tetragonal TlInSe2 by optB88-vdW → volume 28.9 Å³ per atom [expt.: volume = 27.77 Å³/atom (diffraction)]
Ti4SnC2P [#187] by r2SCAN+D3(BJ)-ATM → volume 13.6 Å³ per atom
potassium chromium sulfide KCrS2 [#164] by r²SCAN → volume 20.6 Å³ per atom [expt.: KCrS2 (R-3m): volume = 19.99 Å³/atom (diffraction)]
C16H24F4CuN2 [#5] by r2SCAN+D3(BJ) → volume 8.5 Å³ per atom
cesium indium iodide CsInI2 [#166] by GGA-PBEsol → volume 47.2 Å³ per atom
Mn-Co-Pt compound Mn6Co5Pt [#71] by r²SCAN → volume 12.1 Å³ per atom
In6Se3S [#6] by N12 → volume 26.1 Å³ per atom
tungsten titanium boride W2TiB2 [#127] by MS1 → volume 11.2 Å³ per atom
tin zinc oxide Sn2ZnO3 [#11] by LDA → volume 16.1 Å³ per atom
Fe2CoSi [Pmmm] by r²SCAN → volume 11.0 Å³ per atom
Sr10O4(AsO3)3(AsO4) [#1] by HSE06 → volume 17.6 Å³ per atom
Pd-Au-Sn compound PdAuSn8 [#13], SL with (m, n) = (2, 2) by GGA-PBEsol → volume 24.2 Å³ per atom